Formula, Space group, System, Functional, Result, experiment
RuPt₂Ni₂Al₅, "P4mm, #99", "Sn on the Al site (Sn_Al) (site 2 of 5), 10% Sn doping", r2SCAN, unit-cell edge length a 3.031 angstrom; c 14.70 angstrom; average bond length at the dopant site (14 nearest neighbors) 2.856 angstrom; ΔV/V (per-atom volumes) 2.917 %, -
PdPbF6, R-3m, "Ni substituting for Pd, 1 in 4", r2SCAN, unit-cell edge length a 7.257 angstrom; c 6.915 angstrom; average bond length at the dopant site (6 nearest neighbors) 1.779 angstrom; ΔV/V (per-atom volumes) -1.807 %, -
TiMoSi₂C₄, "P3m1, #156", P = 16 GPa, r2SCAN, unit-cell edge length a 3.093 angstrom; c 10.54 angstrom; mass density 4.716 g cm⁻³; nearest-neighbor distance averaged over all atoms 1.884 angstrom; smallest first-neighbour distance of titanium 1.928 angstrom; largest Ti–ligand distance in the first coordination shell 2.074 angstrom, -
Li₃Al₂, "R3̄m, #166", -, vdW-DF-cx, unit-cell edge length a 4.470 angstrom; c 14.114 angstrom, "a = 4.508, c = 14.259 Å"
Ba2Mn2Rh2As3P, C2, -, r2SCAN, unit-cell edge length a 5.707 angstrom; length of lattice vector b 12.54 angstrom; c 5.711 angstrom; mass density 6.877 g cm⁻³; nearest-neighbor distance averaged over all atoms 2.528 angstrom; cell angle beta (conventional cell) 90.28 degrees, -
cubic La₂O₃, -, -, vdW-DF-cx, unit-cell edge length a 11.304 angstrom, "a = 11.4 Å (Mn2O3 type, low-temperature form)"
Cd₂Hg₂STe₃, "R3m, #160", "As on the S site (As_S), substituted fraction x = 1/4", r2SCAN, unit-cell edge length a 4.537 angstrom; c 44.42 angstrom; average bond length at the dopant site (4 nearest neighbors) 2.599 angstrom; ΔV/V (per-atom volumes) 0.270 %, -
Ti, "Fm3̄m, #225", -, PBEsol, unit-cell edge length a 4.048 angstrom; mass density 4.793 g cm⁻³; nearest-neighbor distance averaged over all atoms 2.862 angstrom, "Ti (fcc, Fm-3m): a = 4.02 Å (film, nanostructure, nanocrystalline, initial growth stage, ion-beam sputtered); Ti (hexagonal, P63/mmc): density 4.54 g/cm³"
double perovskite Cs2NaFeCl6, Fm-3m, -, r2SCAN0, unit-cell edge length a 10.348 angstrom, "a = 10.278 Å (30 K, neutron powder diffraction)"
Cs4Ge(P2Se6)2, Pca21, -, r2SCAN+rVV10, unit-cell edge length a 14.257 angstrom; length of lattice vector b 7.589 angstrom; c 24.610 angstrom, "a = 14.327, b = 7.62, c = 24.63 Å (293 K, diffraction, on the paper's own axes)"
ferroelectric LiTaO₃, "R3c, #161", -, PBE, unit-cell edge length a 5.194 angstrom; c 13.924 angstrom, "a = 5.154, c = 13.784 Å (298 K, melt Ta/Li ratio 1.000)"
hexagonal WSi₂, -, "Sb on the Si site (Sb_Si), substituted fraction x = 1/18", r2SCAN, unit-cell edge length a 4.624 angstrom; c 6.684 angstrom; average bond length at the dopant site (10 nearest neighbors) 2.720 angstrom; ΔV/V (per-atom volumes) 3.029 %, -
Tl2BaSn2Te4, C2/m, +1.5% uniaxial strain along [010], r2SCAN, unit-cell edge length a 18.52 angstrom; length of lattice vector b 4.553 angstrom; c 8.982 angstrom; mass density 6.389 g cm⁻³; nearest-neighbor distance averaged over all atoms 3.089 angstrom; smallest first-neighbour distance of barium 3.438 angstrom, -
Sr₂SnSe₅, "P2₁2₁2, #18", -, vdW-DF2, unit-cell edge length a 12.545 angstrom; length of lattice vector b 17.277 angstrom; c 8.926 angstrom, "a = 12.028, b = 16.541, c = 8.611 Å (293 K, diffraction, on the paper's own axes)"
GeSi8C, R3m, -, r2SCAN, unit-cell edge length a 3.728 angstrom; c 45.93 angstrom; mass density 2.787 g cm⁻³; nearest-neighbor distance averaged over all atoms 2.225 angstrom; smallest first-neighbour distance of carbon 1.912 angstrom; largest C–ligand distance in the first coordination shell 1.912 angstrom, -
D022 NbPd₃, "I4/mmm, #139", "Si on the Pd site (Si_Pd) (site 1 of 2), 6.67% Si doping", r2SCAN, unit-cell edge length a 3.895 angstrom; c 8.021 angstrom; average bond length at the dopant site (12 nearest neighbors) 2.776 angstrom; ΔV/V (per-atom volumes) -0.378 %, -